Simulation summary

compound  symmetry  theory  volume in a learned potential, at its own relaxed structure [Å³ per atom]  formation energy in a learned potential, at its own relaxed structures [eV per atom]  energy above rivals in a learned potential, at its own relaxed structures [meV per atom]  expt.
monoclinic Pd<sub>5</sub>Te<sub>4</sub>  P2<sub>1</sub>/c, no. 14  the learned potential PET-MAD, at its own relaxed structure and not DFT's  22.65  -0.271  128  -
orthorhombic Cu<sub>11</sub>Ca<sub>2</sub>N  Pmmm, no. 47  the learned potential PET-MAD, at its own relaxed structure and not DFT's  14.17  -0.093  100  -
monoclinic ZnSb  C2/m, no. 12  the learned potential PET-MAD, at its own relaxed structure and not DFT's  26.30  -0.069  15  ZnSb (Pbca): volume = 24.41 Å³/atom (diffraction), formation enthalpy = -3.5 kcal/mol, or -0.0759 eV/atom (298 K)